Calculated properties

bradleyite (Na$_{3}$Mg(CO$_{3}$)(PO$_{4}$)); r²SCAN+U; volume 11.5 Å³/atom [experiment: volume 11.58 Å³/atom (300 K, diffraction)]
NdCl3·6H2O [P2/c]; r²SCAN+rVV10; volume 11.2 Å³/atom [experiment: volume 11.48 Å³/atom (100 K, diffraction)]
PbTe0.371Se0.629 [Fm-3m], random alloy; r²SCAN+rVV10; volume 30.9 Å³/atom
ScTiCo$_{4}$ [No. 216]; r²SCAN+rVV10; volume 12.3 Å³/atom
Sr3LiIn2 [P2/m]; HSE06; volume 34.8 Å³/atom
Nb$_{4}$Co$_{3}$ [No. 191]; SOGGA; volume 14.0 Å³/atom
HfPd$_{5}$Zn [No. 123]; SG4; volume 15.7 Å³/atom
Ag$_{3}$TeSe$_{4}$ [No. 12]; r2SCAN; volume 22.5 Å³/atom
Ta$_{2}$MnRu$_{3}$ [No. 123]; r2SCAN; volume 15.3 Å³/atom
HfTaC$_{2}$ [No. 166]; rev-vdW-DF2; volume 11.6 Å³/atom
Mg$_{2}$SiGeO$_{6}$ [No. 12], 1 + 1 superlattice; rigid-ion Morse (force field); volume 9.1 Å³/atom
Ta$_{4}$MnPt$_{5}$ [No. 123]; r2SCAN; volume 15.8 Å³/atom
phosphorus trichloride [No. 173], at 0.5 GPa; r²SCAN+D3(BJ); volume 27.7 Å³/atom
Pd10ZnHg [C2/m]; vdW-DF2; volume 17.4 Å³/atom
BaLaAg3 [Cmcm]; r2SCAN; volume 29.3 Å³/atom
Pt$_{8}$PdAl$_{2}$ [No. 12]; PET-OMat-S (machine-learned potential); volume 15.2 Å³/atom
tungsten digermanide [No. 139], +1.2% biaxial strain in the (001) plane; HSE06; volume 15.2 Å³/atom
Sc3CO2 [Fddd]; r2SCAN; volume 11.6 Å³/atom
carbon dioxide [No. 62], at 1 GPa; rVV10; volume 13.0 Å³/atom [experiment: CO2 (Pa-3) at ambient pressure: volume 14.82 Å³/atom (150 K, diffraction)]
TiW2C2 [Immm]; r²SCAN+D3(BJ); volume 11.6 Å³/atom
NbSTe [No. 8]; r²SCAN+rVV10; volume 23.8 Å³/atom
Cr3Si-type V$_{3}$Pt; r2SCAN; volume 13.8 Å³/atom [experiment: volume 13.89 Å³/atom (diffraction)]
PbS [Pnma]; HSE06+D3; volume 24.9 Å³/atom [experiment: PbS (Fm-3m): volume 26.06 Å³/atom (250 K, diffraction)]
LaRu2Si [Cmcm]; PET-MAD-S 1.6 (machine-learned potential); volume 19.0 Å³/atom